Computed values

According to SCAN+rVV10, orthorhombic AlBNP in Pmc2₁ (+1.5% (100) biaxial strain) has an average volume per atom of 12 Å³ per atom.
According to r2SCAN+rVV10, trigonal Mg₅CrAs₄ in P3̄m1 has an average volume per atom of 20 Å³ per atom.
According to DFT-r2SCAN, tetragonal IrPtNi₂Ge₂ in P4mm has an average volume per atom of 13 Å³ per atom.
At the EAM (force field) level, hexagonal TiPtAl in P6₃/mmc (uniaxially strained by -1.2% along [112̄0]) shows an average volume per atom of 16 Å³ per atom.
According to PET-OMat-S+D3(BJ) (machine-learned potential), Cd2HgS2Se in P1 has an average volume per atom of 23 Å³ per atom.
According to revTPSS, orthorhombic WGe₂ in Pnma has an average volume per atom of 15 Å³ per atom.
At the r2SCAN+rVV10 level, rhombohedral Ra₃V₂Se₈ in R3̄m shows an average volume per atom of 31 Å³ per atom.
According to DFT-r2SCAN, W4Mo4Re3Si22 in C2/m has an average volume per atom of 13 Å³ per atom.
According to DFT-PBEsol, cubic Bi₂Ru₂O₇ in Fd3̄m has an average volume per atom of 12 Å³ per atom.
According to DFT-r2SCAN, β-GaO(OH) in Pmn2₁ has an average volume per atom of 8 Å³ per atom. In experiments on GaO(OH) (Pnma), the volume is 8.22 Å³/atom (293 K, diffraction).
At the PET-OMat-S (machine-learned potential) level, orthorhombic Ag₂SnSe₂Te in Cmc2₁ shows an average volume per atom of 31 Å³ per atom.
At the DFT-r2SCAN level, cubic CsSrF₃ in Pm3̄m shows an average volume per atom of 22 Å³ per atom.
At the DFT-r2SCAN level, BaLa2SnO6 in R3 (+3% uniaxial strain along [0001]) shows an average volume per atom of 17 Å³ per atom.
At the DFT-r2SCAN level, monoclinic Zr₂Nb₄In₃C₃ in C2/c shows an average volume per atom of 17 Å³ per atom.
According to DFT-PBEsol, Zn2PN3 in Cmc21 (+2.4% uniaxial strain along [100]) has an average volume per atom of 11 Å³ per atom.
At the DFT-PBEsol level, tetragonal ordered In₀.₅Al₀.₅Sb in P4̄m2 shows an average volume per atom of 32 Å³ per atom.